compound	space group	system	method	remark	result	experimental value
CsThSe₂Cl	P2₁/m	-	HSE06	-	calculated least direct gap 3.25 eV; calculated band gap with spin-orbit coupling 3.09 eV; calculated least direct gap with spin-orbit coupling 3.14 eV	-
pseudowollastonite-type strontium metagermanate	C2/c	-	r2SCAN	-	calculated least direct gap 4.18 eV	SrGeO3 (cubic perovskite, Pm-3m): smallest direct gap 3.5 eV
Sr₂ErRuO₆ double perovskite	-	-	HSE06	4f levels left out	calculated least direct gap 2.52 eV	-
orthorhombic perovskite lanthanum scandium oxide	-	on the r2SCAN structure	PBEsol-1/2	-	calculated least direct gap 6.11 eV	band gap 6.0 eV (onset of optical conductivity)
CuMgF₆	P312	-	HSE06	-	calculated least direct gap 1.80 eV	-
RbNaAg₂Se₂	P-3m1	-	HSE06	-	calculated least direct gap 1.02 eV; calculated band gap with spin-orbit coupling 0.99 eV	-
Ba₁₁Nb₆S₂₈	P1	-	HSE06	-	calculated least direct gap 1.34 eV; calculated band gap with spin-orbit coupling 1.24 eV	-
KZnScF6	Imma	-	HSE06	-	calculated least direct gap 6.93 eV; calculated band gap with spin-orbit coupling 6.89 eV	-
C₁₄H₁₂Fe₂N₂O₆	P2₁/c	-	HSE06	-	calculated least direct gap 3.57 eV; calculated band gap with spin-orbit coupling 3.53 eV	-
copper(II) aluminate	I4₁/amd	-	r²SCAN+U	-	calculated least direct gap 1.67 eV	-
BaNbF₆	R-3m	-	HSE06	-	calculated least direct gap 2.37 eV	-
β-stannous selenide	-	-	HSE06	-	calculated least direct gap 0.72 eV; calculated band gap with spin-orbit coupling 0.45 eV; calculated least direct gap with spin-orbit coupling 0.67 eV	SnSe (orthorhombic distorted rock salt): band gap 0.9 eV (300 K, indirect); SnSe (orthorhombic, Pnma): smallest direct gap 1.2 eV (300 K)